DFT results

| Compound | Symmetry | Case | Method | Remark | Result | lab value |
|---|---|---|---|---|---|---|
| rock-salt MgS | Fm-3m | +3% uniaxial strain along [001] | PBEsol | - | longitudinal speed of sound in a polycrystal 7.313 km/s; transverse speed of sound in a polycrystal 4.434 km/s; elastic Debye temperature 559.9 K | - |
| tetragonal Rb$_{2}$AgSe$_{2}$ | I4/mmm | - | r2SCAN+rVV10 | - | density 4.65 g/cm³; energy above competing phases 67 meV/atom; cohesive energy 2.91 eV/atom | - |
| SrBeSiO4 | P63 | - | PBE | - | formation energy -2.9 eV per atom | - |
| cubic Th$_{3}$Ni$_{3}$As$_{4}$ | I$\bar{4}$3d | - | r2SCAN+rVV10 | - | formation energy -1.2 eV per atom | - |
| B20-type rhodium germanide | - | neutral antisite Ge on the Rh sublattice (GeRh), 32-atom cell | r2SCAN | - | density of states within about 0.4 eV of the Fermi level 0.358 states/eV per atom | - |
| tetragonal CuFe$_{2}$TiS$_{4}$ | P$\bar{4}$2c | - | r2SCAN | - | density 3.60 g/cm³; energy above competing phases 91 meV/atom; cohesive energy 4.49 eV/atom; states at Fermi level 0.74 per eV per atom | - |
| Li2Pt2B | P4/mbm | - | r2SCAN | - | formation energy -0.6 eV per atom | - |
| trigonal Si$_{4}$BiAs$_{3}$ | P$\bar{3}$m1 | - | r2SCAN+rVV10 | - | net magnetic moment 0.0 μB per atom | - |
| beta-magnesium silver antimonide | - | - | r2SCAN | - | shear modulus 18 GPa; Young's modulus 49 GPa | MgAgSb (I-4c2): Young's modulus = 55 GPa (polycrystal, nanostructure, indentation) |
| RbCeCu2F8 | I422 | - | r2SCAN+U | - | formation energy -2.9 eV per atom | - |
| cubic antiperovskite Ca$_{3}$PbO | - | +1% uniaxial strain along [110] | r2SCAN | - | lowest optical phonon at the zone centre (negative if imaginary) 94.08 cm⁻¹ | - |
| monoclinic diindium tritelluride (In$_{2}$Te$_{3}$) | P2$_{1}$ | - | r2SCAN+rVV10 | - | net magnetic moment 0.0 μB per atom | - |
| monoclinic aluminum monoselenide (AlSe) | C2/m | 2D sheet, 1 layer | CHGNet 0.3.0+D3(BJ) (machine-learned potential) | - | cleavage energy 0.6 J/m² | - |
| Na3UF8 | I4/mmm | - | r2SCAN | the magnetic order is undecided | largest atomic moment 0.86 μB; magnetisation 0.07 T; lead of parallel spins over the best other order 0.0 meV per magnetic atom | - |
| hexagonal WMoN$_{2}$ | P6$_{3}$/mmc | - | r2SCAN | - | density of states within about 0.2 eV of the Fermi level 0.334 states/eV per atom | - |
| NaCrTc2O6 | Cm | - | r2SCAN+U | - | density 4.64 g/cm³; energy above competing phases 69 meV/atom | - |